First-principles data

Nb4Au in Fmmm by DFT (r2SCAN) -> lowest Γ-point phonon frequency excluding acoustic modes (imaginary reported as negative) 42.46 cm-1
Cs2KSr2Cl7 in I4/mmm by r²SCAN+rVV10 -> energy spacing of the two uppermost valence bands 0.00 eV
Ca3Ga3TaSi2O14 in P321 by DFT (r2SCAN) -> Si–O nearest-neighbor distance 1.60 Å, Ga–O nearest-neighbor distance 1.83 Å, Ta–O nearest-neighbor distance 1.98 Å, Ca–O nearest-neighbor distance 2.35 Å
Mg3Ga3Al in Imm2, (015) surface by DFT (r2SCAN) -> E_surf 0.81 J/m²
V2NiRu7Si6 in Fmm2, -1.5% equibiaxial strain in (001) by DFT (r2SCAN) -> average DOS within approximately ±0.4 eV of the Fermi level 0.492 states/eV per atom, strain energy Es 8.588 meV per atom, avg. in-plane stress (+ = tension) -7.090 GPa
AgZn2InTe4 in I-42m by r²SCAN+rVV10 -> EFG tensor eigenvalue Vzz for Ag -0.84 ×10²¹ V/m², asymmetry parameter η of the Ag EFG tensor 0.00, EFG tensor eigenvalue Vzz for Zn 0.92 ×10²¹ V/m², asymmetry parameter η of the Zn EFG tensor 0.00, unsigned quadrupole coupling constant (QCC) of Zn 2.73 MHz, highest nuclear quadrupole resonance frequency of zinc 0.818 MHz
CrTi2O5 in P-1 by hybrid DFT (HSE06) -> largest sphere-integrated Cr moment magnitude 2.46 Bohr magnetons, largest sphere-integrated Ti moment magnitude 0.64 Bohr magnetons
ScTi3Sb2 in I4mm, 121Sb Mössbauer spectrum by DFT (r2SCAN) -> mean isomer shift δ with respect to InSb 2.22 mm/s
HfO2 in Pca21, Cd on Hf's site by DD-RSH-CAM (remark: further charges may be stable) -> (0/2-) charge transition level above the VBM 1.79 eV, (0/2-) charge transition level below the CBM 5.39 eV
CH2ClHgN5 in P21/c by hybrid DFT (HSE06) -> calculated direct band gap 4.02 eV, calculated Eg^SOC 3.97 eV, calculated Eg^dir (with SOC) 4.02 eV
BaNbO2N in P4/mmm by DFT (r2SCAN) -> energy above the convex hull 88 meV per atom, energy of cohesion 6.25 eV atom⁻¹, density ρ 6.60 g cm⁻³
Ta4FeGe3 in I4/mcm by r²SCAN + spin-orbit coupling -> mL(Fe) with spins along the c direction 0.174 Bohr magnetons, orbital magnetic moment of tantalum with spins along the a axis -0.008 Bohr magnetons, orbital magnetic moment of iron with spins along the a axis 0.129 Bohr magnetons
TiRhPtAu in I-4m2 by DFT (r2SCAN) -> B0 222 GPa
Pd2CuIn in P3m1, (11-20) slab, 7.3 Å slab by hybrid DFT (HSE06) -> workfunction 4.32 eV
MgRuSi2 in Cmcm by DFT (r2SCAN) -> V/N 14.5 Å³ per atom
Sc2CuAl in P4/mmm by hybrid DFT (HSE06) -> lowest Γ-point phonon frequency excluding acoustic modes (imaginary reported as negative) 129.5 cm-1
α-PbO2-type magnesium difluoride, T/K = 300 by DFT (r2SCAN) -> cubic-to-harmonic force ratio in percent at classical thermal displacements 17, percentage share of four-phonon interactions in the scattering of heat-conducting phonons 7, percentage contribution of tunneling to thermal conductivity 4
NiSi (111) deposited on ZnSnSb2 (110) by r²SCAN+rVV10 with HSE06 band edges (remark: this method failed a lab check: a barrier's change between two metals on one substrate) -> Schottky barrier height for electrons 0.316 eV, Schottky barrier height for holes 0.0460 eV
KBiP2S6 in P21 by hybrid DFT (HSE06) -> calculated direct band gap 3.16 eV, calculated Eg^SOC 2.32 eV, calculated Eg^dir (with SOC) 2.52 eV; vs experimental value: optical gap = 2.3 eV (give or take 0.1, at room temperature, by diffuse reflectance, on a powder)
Fe3Ni in P4/mmm by DFT (r2SCAN) -> DOS at the Fermi level 0.64 per eV per atom
K2CeCu2S4 in C2/m by DFT (r2SCAN) -> energy above the convex hull 0.0 meV per atom, energy of cohesion 4.19 eV atom⁻¹, density ρ 3.88 g cm⁻³
wolframite-type gallium orthotantalate in P2/c, vanadium dopant on a Ta site by r²SCAN with HSE06 band edges (remark: further charges may be stable) -> ZPL position for hole capture by a center of charge -1 3.16 eV, Franck–Condon shift for hole capture at charge -1 0.86 eV, average vibrational quantum for hole capture by a center of charge -1 72 meV, lower bound on the Huang–Rhys factor S for hole capture in charge state -1 11.9, emission peak energy for radiative hole capture in charge state -1 2.30 eV
ScPtSb (110)/HgCdO2 (100) heterojunction by r²SCAN+rVV10 with HSE06 band edges -> barrier height for holes going from ScPtSb to HgCdO2 1.91 eV, barrier height for electrons going from HgCdO2 to ScPtSb 0.832 eV
aluminum(III) oxide in P21/c by DFT (r2SCAN) -> effective mass of holes in the b direction 2.7 m0, hole band mass in a direction inclined at 2° to [100] 2.9 m0, effective mass of holes at 2° to the ab-plane normal 5.8 m0